{"formula": "Mn4Pd3Pt", "sg": "P4/mmm, tetragonal", "xc": "hybrid DFT (HSE06)", "remark": "not the ground state", "magnetic moment [Bohr magnetons per atom]": 2.36}
{"formula": "YMn3Ni2", "sg": "P6/mmm, hexagonal", "xc": "PBEsol+SOC", "remark": "not the ground state", "magnetic moment [Bohr magnetons per atom]": 0.57}
{"formula": "HfV2S2Se4", "sg": "P3m1, trigonal", "xc": "DFT (LDA)", "magnetic moment [Bohr magnetons per atom]": 0.20}
{"formula": "KErW2O8", "sg": "C2/c, monoclinic", "xc": "DFT (r2SCAN)", "remark": "4f moments left out", "magnetic moment [Bohr magnetons per atom]": 0.00}
{"formula": "Fe3Pt", "sg": "P4/mmm", "xc": "DFT-PBEsol", "magnetic moment [Bohr magnetons per atom]": 2.16, "measured": "Fe0.75Pt0.25 (Pm-3m): saturation moment per atom = 2.15 μB"}
{"formula": "CuV3O8", "sg": "C2/m, monoclinic", "xc": "DFT (LDA)", "remark": "doubtful: the result may have an error that comes from the set-up or the analysis", "magnetic moment [Bohr magnetons per atom]": 0.00}
{"formula": "LiSbTe2", "sg": "R-3m, rhombohedral", "xc": "r²SCANh", "magnetic moment [Bohr magnetons per atom]": 0.00}
{"formula": "HfVSe4", "sg": "P-3m1, trigonal", "xc": "rVV10+SOC", "magnetic moment [Bohr magnetons per atom]": 0.18}